DFT results

formula, symmetry, system, method, volume per atom [Å^3/atom], measured
beta-WB, Cmcm, -1.6% uniaxial strain along [010], GGA-PBEsol, 10.2, unstrained WB (I41/amd): volume = 10.27 Å³/atom (diffraction)
Ta₄CuPtAl₄, "Amm2, #38", -, HSE, 15.8, -